Computed values

At the GW (G0W0@r2SCAN) level, TaO2Br (Cmcm) shows a theoretical band gap of 3.63 eV.
According to r2SCAN+rVV10, LiBiCl4 (P21/c, #14) has a net magnetic moment of 0.00 μB per atom.
According to r2SCAN+rVV10, molybdenum trioxide (Cmcm, #63) has a density of 4.23 g/cm³, an energy above competing phases of 127 meV/atom and a cohesive energy of 5.60 eV/atom. Experiment gives MoO3 (Pnma) a density of 4.696 g/cm³ (299 K). Experiment gives MoO3 (rhombic, Pnma) a cohesive energy of 5.5367 eV per atom (0 K).
According to r²SCAN, BaAg2Sb2 (I4/mmm, #139) has a theoretical band gap of 0.00 eV.
At the the Bethe-Salpeter equation (on r2SCAN's bands) level, Cs2CaH4 (I4/mmm, #139) shows a binding energy of the lowest singlet exciton by the Bethe-Salpeter equation of 0.827 eV, a height of the first bright exciton above the lowest singlet of 0.000 meV, a total oscillator strength of the first bright exciton of 2.77 per nm³, a best-polarised oscillator strength of the first bright exciton of 4.2 per nm³ and a height of the lowest singlet exciton above the lowest triplet of 308.0 meV.
At the r²SCAN level, Rb2GeO3 (Cmc21, #36) shows a volume of 20.1 Å³ per atom. As measured, Rb2GeO3 (P21/c) has a volume of 19.72 Å³/atom (diffraction).
According to r²SCAN, Dy2RhAg (P4/mmm, #123) has a density of 10.30 g/cm³ and a states at Fermi level of 0.592 per eV per atom.
According to phonons alone in PBEsol, at 300 K, ZrTeS (P-3m1, #164) has a mean free path of electrons at 300 K of 4.8 nm.
According to r²SCAN, Ti3CN2 (P-3m1, #164) (cell parameters taken from Hf3CN2) has a mean distance to the nearest neighbour of 2.252 Å and a mean distance from the Ti site to its 6 nearest neighbours of 2.285 Å.
At the r²SCAN level, LiSc2O3 (Immm) shows a net magnetic moment of 0.00 μB per atom.
At the r2SCAN+rVV10 level, lithium chlorite (C2/m, #12) shows a density of 2.10 g/cm³, an energy above competing phases of 286 meV/atom and a cohesive energy of 2.97 eV/atom.
According to r²SCAN, elpasolite Rb2NaYF6 has a density of 3.83 g/cm³ and a cohesive energy of 4.78 eV/atom.